First-principles data

crystal & space group & case & measured & method & result \\
\hline
LaRhGeF & P4/nmm & - & - & r2SCAN & energy above hull 29 meV/atom; cohesive energy 5.66 eV/atom; states at Fermi level 0.53 per eV per atom; unenhanced Sommerfeld coefficient 5.04 mJ/(mol K²); density 7.65 g/cm³ \\
Cu2MgSnTe4 & P-42m & - & - & r2SCAN+rVV10 & energy above hull 35 meV/atom; cohesive energy 3.29 eV/atom; states at Fermi level 0.08 per eV per atom; unenhanced Sommerfeld coefficient 1.52 mJ/(mol K²); density 5.49 g/cm³; formation energy with spin-orbit coupling -0.342 eV/atom \\
MgIr4Zn8 & I4/mmm & - & - & r2SCAN & energy above hull 50 meV/atom; cohesive energy 3.50 eV/atom; states at Fermi level 0.29 per eV per atom; unenhanced Sommerfeld coefficient 8.8 mJ/(mol K²); density 10.88 g/cm³; formation energy with spin-orbit coupling -0.262 eV/atom \\
Ca8Mn8ZrSi7O32 & Cm & - & - & harmonic phonons (r2SCAN, with PBEsol+U's Born charges) & ratio of the lowest phonon gap's upper edge to its lower (1 if there is no gap) by r2SCAN 1.02; zero-point energy by r2SCAN 73.0 meV per atom; vibrational entropy at 298 K by r2SCAN 1047 J/(mol K); harmonic heat capacity at 298 K by r2SCAN 1025 J/(mol K) \\
Sn4Sb3 & R-3m & - & - & r2SCAN+rVV10 & energy above hull 6 meV/atom; cohesive energy 3.19 eV/atom; states at Fermi level 0.31 per eV per atom; unenhanced Sommerfeld coefficient 5.04 mJ/(mol K²); density 6.87 g/cm³; formation energy with spin-orbit coupling -0.002 eV/atom \\
AgSnO(PO4) & C2/c & - & - & r2SCAN & vibrational entropy (50 K) 18.4 J/(mol K); vibrational entropy (100 K) 52.0 J/(mol K); vibrational entropy (200 K) 113.6 J/(mol K); vibrational entropy (298 K) 164.8 J/(mol K); vibrational entropy (600 K) 277.6 J/(mol K); vibrational entropy (1000 K) 372.0 J/(mol K) \\
V6MnRu & Amm2 & - & - & r2SCAN & energy above hull 41 meV/atom; cohesive energy 4.90 eV/atom; states at Fermi level 0.78 per eV per atom; unenhanced Sommerfeld coefficient 14.64 mJ/(mol K²); density 7.44 g/cm³ \\
CrRh4Al3 & Pmmm & - & - & r2SCAN & energy above hull 4 meV/atom; cohesive energy 5.42 eV/atom; states at Fermi level 0.49 per eV per atom; unenhanced Sommerfeld coefficient 9.20 mJ/(mol K²); density 8.44 g/cm³ \\
Ni2AuGa & P4/mmm & -1.2% biaxial strain in the (001) plane & - & PBEsol+DMFT & electronic heat capacity coefficient γ 4.644 mJ/(mol K²) \\
Ba3MnSb2O6 & P-3m1 & - & - & r2SCAN+U & isochoric heat capacity (50 K) 78 J/(mol K); isochoric heat capacity (100 K) 161 J/(mol K); isochoric heat capacity (200 K) 236 J/(mol K); isochoric heat capacity (298 K) 265 J/(mol K); isochoric heat capacity (600 K) 289 J/(mol K); isochoric heat capacity (1000 K) 295 J/(mol K) \\
Rh2Pd2SbAs & P4mm & - & - & r2SCAN & energy above hull 23 meV/atom; cohesive energy 4.55 eV/atom; states at Fermi level 0.14 per eV per atom; unenhanced Sommerfeld coefficient 1.98 mJ/(mol K²); density 10.27 g/cm³; formation energy with spin-orbit coupling -0.463 eV/atom \\
V5Mn6Si & Cmmm & - & - & r2SCAN & energy above hull 8 meV/atom; cohesive energy 4.24 eV/atom; states at Fermi level 0.39 per eV per atom; unenhanced Sommerfeld coefficient 10.9 mJ/(mol K²); density 6.44 g/cm³ \\
LiLuF4 & I41/a & - & - & r2SCAN, quasi-harmonic to first order, at constant pressure, with the electrons' part, if any & heat capacity at constant pressure at 300 K by r2SCAN 127.2 J/(mol K) \\
La2Pd3Ga5 & Ibam & - & - & r2SCAN & energy above hull 0.0 meV/atom; cohesive energy 4.29 eV/atom; states at Fermi level 0.56 per eV per atom; unenhanced Sommerfeld coefficient 13.2 mJ/(mol K²); density 8.04 g/cm³ \\
LaNi2SiN & Cmcm & - & - & PBEsol+DMFT & electronic heat capacity coefficient γ 4.980 mJ/(mol K²) \\
YCoGe & Pnma & - & Sommerfeld coefficient = 6.6 mJ/(mol K²) (below 10 K, from the specific heat, on a single crystal) & r2SCAN & energy above hull 26 meV/atom; cohesive energy 4.87 eV/atom; states at Fermi level 0.46 per eV per atom; unenhanced Sommerfeld coefficient 3.27 mJ/(mol K²); density 6.83 g/cm³ \\
V2Mo3Cr2 & C2/m & - & - & r2SCAN & energy above hull 96 meV/atom; cohesive energy 4.75 eV/atom; states at Fermi level 0.38 per eV per atom; unenhanced Sommerfeld coefficient 6.23 mJ/(mol K²); density 8.28 g/cm³ \\
orthorhombic iron(II) disulfide (FeS2) & - & at 4 GPa & FeS2 (Pa-3) at ambient pressure: Grüneisen parameter = 1.47 (derived from expansion, compressibility and heat capacity); FeS2 (marcasite, Pnnm) at ambient pressure: heat capacity = 62 J/(mol K), standard entropy = 53.9 J/(mol K) (298.15 K); FeS2 (pyrite, Pa-3) at ambient pressure: linear thermal expansion coefficient = 9.1 10⁻⁶/K (313 K) & PBEsol & lowest optical phonon at the zone centre (negative if imaginary) 212.8 cm⁻¹; mean linear thermal expansion coefficient at 300 K 6.316 10⁻⁶/K; mean Grüneisen parameter at 300 K 1.409; heat capacity at constant pressure at 300 K 59.97 J/(mol K); entropy at 298.15 K 48.72 J/(mol K) \\
YMgCu2Si2 & P-3m1 & - & - & r2SCAN & energy above hull 48 meV/atom; cohesive energy 4.31 eV/atom; states at Fermi level 0.35 per eV per atom; unenhanced Sommerfeld coefficient 4.98 mJ/(mol K²); density 4.99 g/cm³ \\
CaRhIrP2 & C2/m & - & - & r2SCAN & energy above hull 87 meV/atom; cohesive energy 5.26 eV/atom; states at Fermi level 0.39 per eV per atom; unenhanced Sommerfeld coefficient 4.55 mJ/(mol K²); density 7.45 g/cm³; formation energy with spin-orbit coupling -0.965 eV/atom \\
MnGa & R-3m & - & - & r2SCAN & vibrational entropy (50 K) 6.2 J/(mol K); vibrational entropy (100 K) 21.8 J/(mol K); vibrational entropy (200 K) 48.6 J/(mol K); vibrational entropy (298 K) 66.8 J/(mol K); vibrational entropy (600 K) 100.8 J/(mol K); vibrational entropy (1000 K) 126.0 J/(mol K) \\
Hf3NbC4 & P4/mmm & on the lattice of Hf3ZrC4 & - & PBEsol+DMFT & electronic heat capacity coefficient γ 4.032 mJ/(mol K²) \\
(10-11) TiPt2Al4 surface & R-3m & 10.9 Å film & - & PBEsol+DMFT & electronic heat capacity coefficient γ 15.274 mJ/(mol K²) \\
Ca2ScAlO & P4/mmm & - & - & r2SCAN & energy above hull 81 meV/atom; cohesive energy 4.32 eV/atom; states at Fermi level 0.22 per eV per atom; unenhanced Sommerfeld coefficient 2.60 mJ/(mol K²); density 2.76 g/cm³ \\